Calculated properties

| compound | symmetry | system | theory | remark | result | measured |
|---|---|---|---|---|---|---|
| intermetallic Sr₂CaBi₂ | P3̄m1, No. 164 | - | r2SCAN+rVV10 | - | m_h* (ab plane) 1.6 m0; m_h* (∥ c) 0.11 m0 | - |
| NiRh3Zn4 | P4/mmm | - | DFT-r2SCAN | - | ε_2^inter(3 eV) 10; ε_2^inter(5 eV) 6.1 | - |
| YAg₂AsSe₄ | P2/m, No. 10 | - | DFT-r2SCAN | - | bulk modulus B_0 66 GPa | - |
| CeB₂C₂ | P4/mbm, No. 127 | - | DFT-r2SCAN | - | band center ε_2p − E_F of occupied C states -5.10 eV | - |
| (101)-oriented intermetallic HfTa₂Al₂ surface | P4/mbm, No. 127 | 10.8 Å slab | DFT-r2SCAN | - | mean density of states in a window of roughly ±0.2 eV centred on E_F 0.638 states/eV per atom | - |
| niobium oxide trifluoride | Aem2, No. 39 | - | r2SCAN+rVV10 | - | m_h* (∥ c) 0.61 m0; a-axis hole mass m_h,a 3.9 m0 | - |
| Ti2Ni3Pd3 | Pmmm | - | DFT-r2SCAN | - | ε_2^inter(0.5 eV) 6.8; ε_2^inter(0.75 eV) 11; ε_2^inter(1 eV) 29; ε_2^inter(1.25 eV) 48; ε_2^inter(1.5 eV) 53; ε_2^inter(2 eV) 46 | - |
| lanthanum nickel silicide LaNiSi₂ | R3̄m, No. 166 | - | PET-OMat-S (machine-learned potential) | - | ΔE_f -0.78 eV per atom | - |
| intermetallic Y₅Rh₄Zn | P4/mmm, No. 123 | - | DFT-r2SCAN | - | stiffness coefficient c11 151 GPa; stiffness coefficient c12 93.3 GPa; stiffness coefficient c13 67.5 GPa; stiffness coefficient c33 157 GPa; stiffness coefficient c44 37.8 GPa; stiffness coefficient c66 40.4 GPa | - |
| CuSi/ZrO₂ gate stack | - | - | r2SCAN with HSE06 band edges | a learned potential made the glass; doubtful | Φ_Bp 3.85 eV | - |
| (001)-oriented Cs₂CrH₄F₁₀ surface | P2₁/c, No. 14 | top layer a half layer of F, then H, a half layer of F and Cs | r2SCAN+U | - | outward relaxation of surface F atoms relative to the slab center 0.13 angstrom | - |
| yttrium scandium gallium nitride YScGaN₃ | P3m1, No. 156 | - | PET-OMat-S (machine-learned potential) | - | frequency of the lowest Γ-point optical mode (negative values denote imaginary frequencies) 77.18 cm-1 | - |
| EuF3 | Pnma | - | rev-vdW-DF2 | - | volume per atom 12.9 Å^3/atom | volume = 12.74 Å³/atom (diffraction) |
| intermetallic Ca₂PdIn | R3m, No. 160 | - | r2SCAN+rVV10 | - | Ca-3d N(E_F) per eV per Ca atom 0.48; Pd-4d N(E_F) per eV per Pd atom 0.29; In-5s N(E_F) per eV per In atom 0.029; In-5p N(E_F) per eV per In atom 1.26 | - |
| Na2HgO2 | I4/mmm | electrons | r2SCAN+SOC | - | largest ratio of power factor to scattering time at 300 K 20 ×10¹⁰ W/(m K² s); largest ratio of power factor to scattering time at 600 K 40 ×10¹⁰ W/(m K² s); largest ratio of power factor to scattering time at 900 K 58 ×10¹⁰ W/(m K² s) | - |
| iron oxide Fe₅O₇ | F4̄3m, No. 216 | - | r2SCAN+U | - | calculated energy gap 1.62 eV | - |
| USb2O6 | C2/m | - | r2SCAN+SOC | The undoped crystal's own electrons and holes change the coefficient by 10 μV/K or more up to 10¹⁸ per cm³ at 900 K, and the second set's often at heavier doping and lower temperature too. Those values hang on the gap, and on giving electrons and holes the same relaxation time. r2SCAN usually makes a gap too narrow. HSE06 gives these bands a gap of 2.43 eV | Seebeck coefficient S of the undoped material at 900 K 699 μV K⁻¹ | - |
| (110)-oriented vanadium tetraphosphide surface | C2/c, No. 15 | top layer a half layer of P, then P, from the bulk band edges | DFT-r2SCAN | - | VBM depth below vacuum 5.12 eV | - |
| Ti₃GeO₈ | Immm, No. 71 | - | DFT-HSE06 | - | ΔE_f -2.79 eV per atom | - |
| silicon(IV) oxide | Pbca, No. 61 | - | DFT-r2SCAN | - | bulk modulus B_0 291 GPa | SiO2 (rutile type, P42/mnm): bulk modulus = 313 GPa (single crystal, single-crystal XRD compression) |
| barium iron oxide Ba₃FeO₅ | Fmmm, No. 69 | - | r2SCAN+U | - | Fe magnetic moment 3.16 Bohr magnetons | - |
| BiMnO(AsO₄) | P1̄, No. 2 | - | r2SCAN+U | - | rms displacement of As along the a axis at 298 K 0.084 angstrom; root-mean-square displacement of arsenic atoms along b at 298 K 0.079 angstrom; rms displacement of As along c at 298 K 0.080 angstrom; rms displacement of O along the a axis at 298 K 0.102 angstrom; root-mean-square displacement of oxygen atoms along b at 298 K 0.104 angstrom; rms displacement of O along c at 298 K 0.107 angstrom | - |
| cobalt nickel selenide CoNi₃Se₄ | P4̄3m, No. 215 | ε_biax = -0.5% in the (110) plane | PBEsol+DMFT | - | max. long-lived d moment (PM state) 0.501 Bohr magnetons; largest instantaneous d-shell magnetic moment 1.572 Bohr magnetons; mass enhancement factor 1.486 | - |
| MgSeO3 | Pnma | interstitial Mg | DFT-HSE06 | further charges may be stable | (+2/0) charge transition level above the VBM 2.86 eV; (+2/0) charge transition level below the CBM 2.76 eV | - |
| ScAm(BO₃)₂ | R3̄, No. 148 | - | DFT-r2SCAN | - | Am magnetic moment 5.51 Bohr magnetons | - |
| In₄As₃S | I4̄2m, No. 121 | - | r2SCAN+rVV10 | - | unscreened Drude plasma frequency ħω_p 3.38 eV; lowest unscreened intraband plasma energy over electric-field directions 3.15 eV; ħω of the lowest plasmon 1.23 eV; optical transparency window width ΔE above the plasmon 1.00 eV; solar absorptance α_s (opaque) 66 %; light transmittance τ_v of a 10 nm layer 70 % | - |
| intermetallic Ni₃Cu₂Al₂ | C2/m, No. 12 | - | DFT-r2SCAN | - | R at λ = 450 nm 51 %; R at λ = 550 nm 59 %; R at λ = 633 nm 64 %; R at λ = 650 nm 65 % | - |
| copper niobium oxide CuNb₃O₈ | P2₁/c, No. 14 | - | optB86b-vdW | - | calculated energy gap 0.79 eV | band gap = 1.27 eV (powder, optical absorption edge) |
| intermetallic RuPt₂Al₄ | R3̄m, No. 166 | - | DFT-r2SCAN | - | rigidity modulus 94.6 GPa; Young's modulus 242 GPa; Poisson ratio (ν) 0.28; ρ_calc 9.43 g/cm3; bulk modulus B 180 GPa; Ranganathan–Ostoja-Starzewski anisotropy index 0.02 | - |
| palladium diselenide | C2/c, No. 15 | - | HSE06+SOC | - | intrinsic S(600 K) along the σ_max axis -395 μV K⁻¹; intrinsic S(900 K) along the σ_max axis -281 μV K⁻¹; 600 K undoped thermopower along the axis of second-highest σ -9 μV K⁻¹; 900 K undoped thermopower along the axis of second-highest σ -11 μV K⁻¹; Seebeck coefficient α without doping (third most conductive axis, T = 600 K) -130 μV K⁻¹; Seebeck coefficient α without doping (third most conductive axis, T = 900 K) -117 μV K⁻¹ | - |
| Hf₀.₉Sr₀.₁O₁.₁₆N₀.₅ on top of GaN | - | - | r2SCAN with hybrid band edges | a learned potential made the glass; this method failed a lab check: barrier for electrons | conduction-edge offset (Hf₀.₉Sr₀.₁O₁.₁₆N₀.₅ relative to GaN) 1.289 eV | - |
| ordered Hf₀.₅Ti₀.₅As | P3̄m1, No. 164 | - | DFT-r2SCAN | - | optical absorption per unit volume of a small spherical particle in water between 400 and 700 nm 16 μm²/μm³; optical absorption per unit volume of a small spherical particle in water between 700 and 1350 nm 5.7 μm²/μm³ | - |